formula; symmetry; system; functional; remark; result; experiment
tetragonal V₄Mn₅Ga intermetallic; P4/mmm; -; r²SCAN; -; calculated bandgap 0.00 eV; -
LiCuMn5Te8; P-42m; wavelength: 633, thickness: 10; r²SCAN; -; "minimum plasma energy over polarizations 2.14 eV; ratio of the second-largest to the largest principal plasma energy 0.85; width of the transparency window above the lowest plasmon 0.00 eV; reflectance R at λ = 633 nm 8 %; Q_LSP (−ε′/ε″) at 633 nm 0.00; CIE L* 44"; -
δ′-O₃SiSr; P2₁/c; T = 300 K; r²SCAN; -; "frequency at 50% cumulative lattice thermal conductivity 55 cm-1; frequency at 90% cumulative lattice thermal conductivity 155 cm-1"; -
In(110) on VP(101̄0), fit 2; -; -; r2SCAN+rVV10; -; "work of separation 1.31 J/m2; shortest interfacial contact distance 2.59 angstrom; contact potential difference Φ(In) − Φ(VP) -0.734 eV"; -
triclinic O₁₄P₄SnV₂; P1; -; r2SCAN+U shifted to the HSE06 gap; -; "n_∞ 1.77; electronic contribution to the dielectric constant 3.12; index of refraction at 589 nm 1.80; birefringence in the long-wavelength limit 0.061; birefringence (λ = 589 nm) 0.071; Abbe no. 34"; -
a-Si₂₀.₆Ge₈.₅Nb₃.₆O₆₇.₃; -; -; r2SCAN+rVV10; "a learned potential made the glass; this method failed its lab check; its conductivities tend to be low"; "Allen-Feldman thermal conductivity at room temperature 0.713 W m-1 K-1; thermal diffusivity D at room temperature 0.415 mm²/s"; -
hexagonal nickel aluminum germanide NiAl₆Ge₂; P6̄2m; -; r²SCAN; -; "average net Bader charge per Ni atom -4.23 e; average net Bader charge per Al atom 1.45 e; average net Bader charge per Ge atom -2.24 e"; -
WV2O6; P42/mnm; -; r²SCAN; -; "electronic DOS in a window of about ±0.4 eV centered on the Fermi energy 0.369 states/eV per atom; spin polarisation in the vicinity of the Fermi level 99.22 %; largest local magnetic moment (spin contribution) 1.566 Bohr magnetons"; ordered moment = 0.9 μB (for V, neutron powder diffraction)
monoclinic ruthenium silicide RuSi; C2/m; (100) face, outermost layer RuSi, subsurface RuSi; r²SCAN; -; "outward relaxation of surface Ru atoms relative to the slab center -0.07 angstrom; outward relaxation of surface Si atoms relative to the slab center -0.01 angstrom"; -
Nd3Pt4; R-3; -; r²SCAN; -; "shear modulus 29.1 GPa; Young's modulus 80.1 GPa; Poisson ratio 0.38; calculated density 12.9 g/cc; bulk modulus B 109 GPa; A_U 0.22"; -
tetragonal Ba₄GeP₄; P4₂/nmc; -; r2SCAN+rVV10; -; "m_h (∥ ab) 0.78 m_0; effective mass of holes in the c direction 1.9 m_0"; -
monoclinic ErHO₅S; P2₁/c; -; r²SCAN; -; electron effective mass m* 1.20 m_0; -
monoclinic ordered Hg₀.₅Cd₀.₅O; C2/m; N_O; HSE06; The perfect crystal gains by a distortion that a defect or a carrier set off in another calculation, so it is probably unstable at 0 K, and these numbers are for the undistorted form; luminescence band width at room temperature for capture of a hole by the defect with charge -1 0.41 eV; -
cubic ScZrCoZn intermetallic; F4̄3m; -; r²SCAN; -; DOS at the Fermi level 0.59 per eV per atom; -
tetragonal silver copper aluminum selenide AgCuAl₂Se₄; I4̄2m; (105) face; r²SCAN; -; surface energy γ 0.44 J/m2; -
CaYPd2In4; Amm2; -; r²SCAN; -; "interband contribution to ε_2 at 0.5 eV 54; interband contribution to ε_2 at 0.75 eV 38; interband contribution to ε_2 at 1 eV 30; interband contribution to ε_2 at 1.25 eV 24; interband contribution to ε_2 at 1.5 eV 19; interband contribution to ε_2 at 2 eV 17"; -
trigonal ordered W₀.₂₅Mo₀.₇₅As₂Te₂; P3m1; -; vdW-DF3-opt2; -; formation energy -0.10 eV atom⁻¹; -
hexagonal MoSSe; P6̄m2; -; HSE06 with spin–orbit coupling; -; "Seebeck coefficient α at 600 K without doping -201 uV/K; Seebeck coefficient α at 900 K without doping -140 uV/K"; -
monoclinic barium magnesium hydride Ba₂Mg₃H₁₀; C2/m; T = 300 K; r²SCAN; -; "lattice contribution to the thermal conductivity along a within one grain of size 100 nm 2.4 W m-1 K-1; phonon thermal conductivity in the b direction inside one 100 nm grain 3.8 W m-1 K-1; lattice contribution to the thermal conductivity along c within one grain of size 100 nm 1.9 W m-1 K-1"; -
Tl4Pb2Bi; Immm; -; r²SCAN; -; mean atomic volume 31.0 Å^3/atom; -
tetragonal Ta₄MoCr intermetallic; P4/mmm; -; r²SCAN; -; "interband contribution to ε_2 at 3 eV 22; interband contribution to ε_2 at 5 eV 14"; -
cubic francium dysprosium silver chloride Fr₂DyAgCl₆; Fm3̄m; -; r2SCAN+rVV10; 4f levels left out; "formation energy relative to the convex hull 0.0 meV per atom; calculated density 5.09 g/cc; formation enthalpy with spin-orbit coupling -2.212 eV atom⁻¹"; -
monoclinic AgZn₃Al₄ intermetallic; C2/m; -; r²SCAN; -; "d_NN(Zn–Al) 2.73 angstrom; d_NN(Ag–Zn) 2.75 angstrom; nearest-neighbour spacing d(Al–Al) 2.75 angstrom"; -
Y2VO5; Pnma; -; HSE06; -; formation energy -3.39 eV atom⁻¹; -
monoclinic AgAlP₂Se₆; C2; -; the RPA on parting layers (on PBEsol's orbitals, with r2SCAN+rVV10's spacing and relaxation); -; exfoliation energy per unit area at the RPA level 15.0 meV/Å²; -
monoclinic GeHfHgO₅; C2/c; -; r²SCAN; -; "conduction-band effective mass along b 0.39 m_0; effective electron mass at 14° to the a* axis 0.48 m_0; m_e* (14° from [001]) 0.61 m_0"; -
trigonal calcium gold zinc antimonide Ca₃Au₂Zn₂Sb₄; P3̄m1; V_Ca[0] (12-fold site), 44-atom supercell, referenced to the pure elements; HSE06; doubtful: it includes the strain energy of another functional's geometry; energy of formation 2.99 eV; -
rhombohedral BaBi₃Fe₃O₁₂Ti; R3; -; r2SCAN+U; -; constant-volume specific heat capacity at 298 K 0.347 J/g·K; -
monoclinic hafnium titanium gallium nitride Hf₂Ti₄Ga₃N₃; C2/c; -; r²SCAN; -; "orbital-resolved DOS at E_F for Hf 5d (eV⁻¹ per Hf atom) 0.38; orbital-resolved DOS at E_F for Ti 3d (eV⁻¹ per Ti atom) 0.72; orbital-resolved DOS at E_F for Ga 4s (eV⁻¹ per Ga atom) 0.015; orbital-resolved DOS at E_F for Ga 4p (eV⁻¹ per Ga atom) 0.14; orbital-resolved DOS at E_F for N 2p (eV⁻¹ per N atom) 0.042"; -
monoclinic Mg₂RhGa₃ intermetallic; C2/c; -; r²SCAN; -; mean atomic volume 16.7 Å^3/atom; -
orthorhombic francium gold protactinium telluride FrAuPaTe₃; Cmcm; -; r2SCAN+rVV10; -; "formation energy relative to the convex hull 0.0 meV per atom; calculated density 7.86 g/cc; formation enthalpy with spin-orbit coupling -0.966 eV atom⁻¹"; -
orthorhombic barium phosphide BaP₁₀; Cmc2₁; -; r²SCAN; -; "n (E ∥ a) 3.087; refractive index for light polarized along the b axis 2.636; refractive index n_c (E ∥ c) 3.110"; -